Simulation summary

With DFT-r2SCAN, we obtain for Pd5Bi4 [C2/m, monoclinic] a CIELAB lightness L* of 83, a redness (a*) of -1, a CIE b* of 3 and a C* value in CIELAB color space of 3. As measured, VAl3 (I4/mmm) has a formation enthalpy of -111 kJ/mol, or -0.288 eV per atom (at 298 K, by calorimetry). With AM05, we obtain for D022 VAl3 a heat of formation of -0.28 eV/atom. Calculations on BaCaFeN2 [C2/m, monoclinic] with DFT-r2SCAN yield an average frequency weighted by the Ba partial VDOS of 99 1/cm, an average frequency weighted by the Ca partial VDOS of 202 1/cm, an average frequency weighted by the Fe partial VDOS of 240 1/cm and an average frequency weighted by the N partial VDOS of 405 1/cm. With DFT-r2SCAN, we obtain for LaY3Ni8 [Cm, monoclinic] a lattice parameter a of 8.778 Å, a lattice parameter b of 5.068 Å and a cell length c of 8.782 Å. Calculations on Ca2BeSi2O7 [P-42_1m, tetragonal] (at 600 K) with DFT-r2SCAN yield a median phonon mean free path for heat conduction of 4.4 nm, a median group velocity vg of the heat carriers of 3.7 km/s and a κ-weighted median phonon relaxation time of 0.98 ps. Calculations on 4H-ZnS (-1.2% uniaxial strain along [11-20]) with Stillinger-Weber (force field) yield a total energy per atom referenced to zero strain of 0.620 meV per atom and a uniaxial stress σ (positive in tension) of -0.867 GPa. Calculations on K2TlPaSe4 [P2/m, monoclinic] with r2SCAN+rVV10 yield a ΔE_hull of 15 meV per atom, a crystal binding energy relative to isolated atoms of 4.11 eV/atom, a density of 5.50 g/cm^3 and a formation energy with SOC of -1.364 eV/atom. Calculations on V2C on H-terminated diamond(001) with r2SCAN with HSE06 band edges (remark: this method failed its lab check) yield an electron injection barrier of 4.89 eV and a hole injection barrier of 0.40 eV. Calculations on MgHgS2 [P3m1] with DFT-HSE06 yield an electronic dielectric constant of 5.33, a refractive index (RI) of 2.31, a Δn of 0.058, a reflectance in the transparent region below the gap of 0.156 and an electronic contribution to the polarizability of 13.7 Å³ per formula unit. Calculations on Cs2NpO2F4 [C2/m, monoclinic] with DFT-r2SCAN yield a closest Np–O contact distance of 1.79 Å, a closest Np–F contact distance of 2.18 Å and a closest Cs–F contact distance of 3.07 Å. With DFT-r2SCAN, we obtain for MgPd8Al2 [Immm] a ρλ along the worst axis of 23.4 ×10⁻¹⁶ Ω m². With derived from G0W0@HSE06, we obtain for ordered Ga0.75Al0.25N [Pm, monoclinic] a G₀W₀ quasiparticle gap opening relative to HSE06 of 0.71 eV. Calculations on VS [C2/m, monoclinic] with r2SCAN+rVV10 yield a calculated bandgap of 0.76 eV. Calculations on MoSe2 [C2/m, monoclinic] (+0.75% biaxial strain in the (100) plane) with rVV10 yield a total energy per atom referenced to zero strain of 1.104 meV per atom and an avg. in-plane stress (+ = tension) of 1.140 GPa. Calculations on NaSn3 [Pm-3m, cubic] with DFT-r2SCAN yield an atomic volume of 26.1 Å^3/atom. With DFT-r2SCAN, we obtain for Sc2Sn3 [Fdd2, orthorhombic] a principal EFG component Vzz at the Sc site of -0.97 ×10²¹ V/m², an asymmetry parameter of the electric field gradient at Sc of 0.83, a magnitude of the Sc quadrupole coupling constant of 5.17 MHz and a highest pure quadrupole resonance frequency of scandium of 1.03 MHz.